DFT results

When Gd2HfO5 in Pnma is calculated with r2SCAN, the vibrational Helmholtz free energy at 50 K is 58 meV per atom, the vibrational Helmholtz free energy at 100 K is 56 meV per atom, the vibrational Helmholtz free energy at 200 K is 45 meV per atom, the vibrational Helmholtz free energy at 298 K is 26 meV per atom, the vibrational Helmholtz free energy at 600 K is -71 meV per atom and the vibrational Helmholtz free energy at 1000 K is -256 meV per atom.
When LiSrNpO5 in C2/c is calculated with r2SCAN, the electric field gradient (EFG) Vzz at lithium nuclei is 0.069 ×10²¹ V/m², the Li-site field-gradient asymmetry parameter is 0.61, the magnitude of the Li quadrupole coupling constant is 0.067 MHz, the highest Li NQR frequency is 0.035 MHz, the electric field gradient (EFG) Vzz at strontium nuclei is 12.8 ×10²¹ V/m² and the Sr-site field-gradient asymmetry parameter is 0.37.
We ran r2SCAN+U on SrFeBP2O8(OH)2 in C2/c and found that its slope of ln(magnetic moment) vs. ln(volume) is 0.01 and its hydrostatic bulk modulus is 82.9 GPa.
When copper diphosphide (CuP2) in P21/c (300 K) is calculated with r2SCAN, the phonon frequency below which 50% of the heat is carried for a grain size of 100 nm is 57 cm-1 and the phonon frequency below which 90% of the heat is carried for a grain size of 100 nm is 177 cm-1.
When ScHf3O in Pm-3m is calculated with r2SCAN, the cell volume per atom is 18.4 Å3/atom.
We ran r2SCAN + SOC on Cs2BrClF8 in Immm and found that its valence-band spin splitting Δv is 0.00 meV, its spin-splitting coefficient αVB is 0.00 eV Å, its spin-splitting energy ΔE (CB) is 0.00 meV and its conduction band spin splitting parameter αc is 0.00 eV Å.
When chromium trichloride (CrCl3) in C2/m is calculated with GW (G0W0@r2SCAN), the theoretical band gap is 4.11 eV. Experiment gives it an optical gap of 3.1 eV (monoclinic layered, optical transmission).
When Hf2Ti4C3P3 in C2/c is calculated with r2SCAN, the theoretical band gap is 0.00 eV.
When Ti3NiPd2O in Fd-3m is calculated with r2SCAN, the root mean square Fermi velocity is 2.18 10⁵ m/s, the plasma frequency ωp along a is 2.50 eV, the plasma frequency for light polarized along b is 2.50 eV and the c-axis plasma frequency is 2.50 eV.
We ran r2SCAN on YHfPt4Ga2 in P-6m2 and found that its electric field gradient (EFG) Vzz at gallium nuclei is 10.4 ×10²¹ V/m², its Ga-site field-gradient asymmetry parameter is 0.00, its magnitude of the Ga quadrupole coupling constant is 42.9 MHz and its highest Ga NQR frequency is 21.5 MHz.
When YIrSi2 in Cmcm is calculated with r2SCAN, the G-modulus is 45.1 GPa, the Young's modulus is 122 GPa, the Poisson's coefficient ν is 0.36, the D_calc is 7.83 g/cm^3, the hydrostatic bulk modulus is 139 GPa and the universal anisotropy index A^U is 0.36.
We ran r2SCAN on a neutral Mg vacancy in Mg3Zn4O7 in R3 (28-atom cell, from the pure elements) and found that its ΔEf is 8.89 eV.
We ran r2SCAN+U on iron(III) selenate (Fe2(SeO4)3) in R-3 and found that its cV(298 K) is 0.567 kJ/(kg K).
When Ir2Ni4Al2C in P4/mmm is calculated with SCAN+rVV10, the formation energy is -0.41 eV atom⁻¹.
When Hf2TiZn3 in P4/mmm is calculated with r2SCAN, the imaginary part of the dielectric constant due to interband transitions at 3 eV is 13 and the imaginary part of the dielectric constant due to interband transitions at 5 eV is 7.4.
We ran r2SCAN on Ca2Pt2P in C2/c and found that its DOS at EF with SOC is 0.40 per eV per atom and its cohesion energy calculated with SO coupling is 4.62 eV atom⁻¹.
We ran r2SCAN+rVV10 with HSE06 band edges on KSmS2(0001)/Sr2GeSe4(010) (remark: 4f levels left out) and found that its hole barrier from KSmS2 into Sr2GeSe4 is 0.23 eV and its electron barrier from Sr2GeSe4 into KSmS2 is 0.69 eV.
When potassium beryllium fluoroborate (KBe2(BO3)F2) in R32 is calculated with GW (G0W0@r2SCAN), the theoretical band gap is 10.14 eV. When KBe2(BO3)F2 (R32) is measured, the optical gap is 8.43 eV (UV absorption edge).
When C39H31NO4S in P1 is calculated with r2SCAN+rVV10, the electric field gradient (EFG) Vzz at nitrogen nuclei is -12.7 ×10²¹ V/m², the N-site field-gradient asymmetry parameter is 0.08, the magnitude of the N quadrupole coupling constant is 6.27 MHz, the highest N NQR frequency is 4.83 MHz, the electric field gradient (EFG) Vzz at sulfur nuclei is 4.53 ×10²¹ V/m² and the S-site field-gradient asymmetry parameter is 0.05.
We ran HSE06 on Ni2InAuSn2 in P-4m2 and found that its C33 is 164.8 GPa, its C44 is 22.67 GPa, its isotropic Poisson ratio (VRH) is 0.366, its polycrystalline longitudinal sound velocity is 3.877 km/s, its transverse sound velocity vt of the polycrystalline aggregate is 1.784 km/s and its Debye temperature (elastic) is 225.2 K.
When Zn2Ga in I4/mmm is calculated with r2SCAN, the imaginary part of the dielectric constant due to interband transitions at 3 eV is 16 and the imaginary part of the dielectric constant due to interband transitions at 5 eV is 2.1.
When YSc2NpO8 in Cmmm is calculated with r2SCAN, the energy offset between the first and second valence bands is 0.01 eV.
When HfNbSi in Ima2 is calculated with r2SCAN, the lowest zone-center optical phonon frequency (negative if imaginary) is 123.5 cm-1.
We ran r2SCAN on SrAg2O2 in I41/amd (remark: has imaginary modes) and found that its frequency of the most unstable phonon mode is -86 cm-1, its phonon cut-off frequency ν_max is 596 cm-1 and its ωLO,max at Γ is 596 cm-1.
When LuSAt in Pmmn is calculated with r2SCAN+rVV10, the cell volume per atom is 33.5 Å3/atom.
We ran WC on NiAs-type ZrTe in P63/mmc (remark: doubtful: it includes the strain energy of another functional's geometry) and found that its formation energy is -0.91 eV atom⁻¹.
When Zn2Al2S5 in P21 is calculated with r2SCAN, the Ps is 65.6 μC/cm², the upper-bound estimate of the polarization reversal barrier Eb is 192 meV per atom, the polar double-well depth (upper bound) is 192 meV per atom, the upper limit of the intrinsic coercive field is 41.9 MV/cm and the E_nonpolar − E_polar is 192 meV per atom.
We ran r2SCAN+U on Ba2SmMoO6 in P-1 and found that its separation of the two highest valence bands in the VBM spin channel is 1.66 eV.
We ran r2SCAN+U on AgVP2O7 in P21/c and found that its opposite-spin valence band edge below the VBM is 0.98 eV and its absolute difference between majority- and minority-spin CBM energies is 1.28 eV.
When BeGaBO4 in R3 is calculated with HSE06, the theoretical minimum direct band gap is 6.46 eV.
We ran HSE06 on α-aluminum oxide in R-3c and found that its theoretical minimum direct band gap is 8.10 eV. Measurements on it find a band gap of 9.0 eV (α (corundum), approximate value).
When HfNb2Ga2 in P4/mbm is calculated with PET-OMAD-S (machine-learned potential), the bulk modulus K is 141 GPa.